At the HSE level, Li2MnN2 [P-3m1] (+1.5% uniaxial strain along [1-100]) shows a maximum local spin moment of 3.167 μ_B.
According to GGA-PBEsol, NiO [No. 166] has a maximum local spin moment of 1.263 μ_B. Experiment gives it an ordered moment of 1.8 μB (NaCl type, rhombohedrally distorted, for Ni).
According to r²SCAN, a nanosheet of PbMnCl$_2$I$_2$ [No. 10] (2 layers) has a maximum local spin moment of 4.522 μ_B.
At the LDA+U level, H2FeO2 [P-3m1] (remark: doubtful: the run may have ended in a false, metastable or unconverged electronic or spin state) shows a maximum local spin moment of 3.549 μ_B. Experiment gives it an ordered moment of 3.5 μB (for Fe, 10 K, neutron powder diffraction).
According to LDA, TiNiGe [No. 216] (on the lattice of TiNiSn) has a maximum local spin moment of 0.000 μ_B.
According to GGA-PBE, V$_6$Mn$_7$Ga$_{13}$ [No. 166] has a maximum local spin moment of 1.640 μ_B.
At the PBE+U level, Li$_2$Mn$_3$TaO$_8$ [No. 12] shows a maximum local spin moment of 3.792 μ_B.
At the PBE+U level, Sr$_3$CaV$_2$O$_9$ [No. 190] shows a maximum local spin moment of 0.000 μ_B.
According to GGA-PBE, Cs$_4$MnCoS$_4$ [No. 23] has a maximum local spin moment of 4.070 μ_B, a Hill shear modulus of 8.55 GPa, an aggregate Young's modulus Y (VRH) of 22.86 GPa, a highest phonon frequency at q = 0 for the cell used in the calculation of 302.1 cm^-1, a ν$_H$ of 0.337 and an isotropic aggregate V$_P$ of 2.949 km s⁻¹.
According to rVV10, HfVN$_2$ [No. 160] (remark: doubtful: differences from other cells or methods may come from unequal k-meshes, smearings or other settings) has a maximum local spin moment of 1.254 μ_B.
At the PBE+D3(BJ) level, a nanosheet of Ge$_2$WCrTe$_6$ [No. 146] (1 layer) shows a maximum local spin moment of 2.769 μ_B.
According to GGA-PBE, a nanosheet of InCr$_2$FeO$_4$F$_4$ (remark: not the ground state) has a maximum local spin moment of 3.741 μ_B.
At the GGA-PBE level, VMoTe$_4$ [No. 187] (on the lattice of WMoTe4) shows a maximum local spin moment of 1.306 μ_B.
According to GGA-PBEsol, Ni$_2$GeO$_4$ [No. 141] has a maximum local spin moment of 1.544 μ_B. Measurements on Ni2GeO4 (cubic, Fd-3m) find an ordered moment of 2.2 μB (for Ni, 4.2 K).
According to PBE+U, Ba$_2$MnSO$_6$ [No. 225] has a maximum local spin moment of 4.590 μ_B.
According to GGA-PBE, KEuPt$_2$As$_2$ [No. 164] has a maximum local spin moment of 6.893 μ_B.
According to rev-vdW-DF2, a sheet of VTe2 (two layers, turned 180°, Te over Te) has a maximum local spin moment of 0.971 μ_B.
According to r2SCAN+rVV10, SrFe$_4$Sb$_{12}$ [No. 204] has a maximum local spin moment of 0.858 μ_B.
At the GGA-PBE level, Sr$_3$Co$_8$Al [No. 194] shows a maximum local spin moment of 1.770 μ_B.
According to GGA-PBE, Lu$_2$V$_3$Cu$_9$P$_7$ [No. 6] has a maximum local spin moment of 1.240 μ_B.
According to HSE, a nanosheet of FeBr$_2$ has a maximum local spin moment of 3.634 μ_B.
According to LDA, TiCl$_2$ [No. 225] has a maximum local spin moment of 1.647 μ_B.
According to PBE+U, Mn5B3O9F [Cm] has a maximum local spin moment of 4.660 μ_B.
At the GGA-PBE level, H$_2$CuSiO$_4$ [No. 6] shows a maximum local spin moment of 0.742 μ_B.
According to LDA, Ni$_6$GaGe [No. 123] (1 + 1 superlattice) has a maximum local spin moment of 0.014 μ_B.
According to GGA-PBEsol, rutile-type NiF$_2$ (-0.8% uniaxial strain along [110]) has a maximum local spin moment of 1.614 μ_B, an energy relative to the unstrained structure of 0.462 meV atom⁻¹ and a longitudinal stress in uniaxial tension (+) or compression (−) of -1.494 GPa. As measured, unstrained NiF2 (rutile, P42/mnm) has an ordered moment of 2 μB (for Ni).
At the GGA-PBE level, MoFe$_2$Al [No. 139] (-4.5% biaxial strain in the (001) plane) shows a maximum local spin moment of 0.000 μ_B, an energy relative to the unstrained structure of 43.67 meV atom⁻¹ and an avg. in-plane stress (+ = tension) of -2.202 GPa.
According to HSE03, CaMnAsBi [No. 139] (+3% biaxial strain in the (001) plane) has a maximum local spin moment of 4.168 μ_B.
At the PBE+U level, Zn$_2$VAs$_2$O$_9$ [No. 108] shows a maximum local spin moment of 1.090 μ_B.
At the r²SCAN level, Na4Fe3ZnF12 [Im-3m] shows a maximum local spin moment of 3.700 μ_B.
According to PBE+U, BaNi2Mn2O8 [R-3] has a maximum local spin moment of 1.850 μ_B.
At the GGA-PBEsol level, CuGaCr$_4$S$_8$ [No. 216] shows a maximum local spin moment of 2.920 μ_B. When it is measured, the ordered moment is 2.47 μB (for Cr, 2 K, powder neutron diffraction).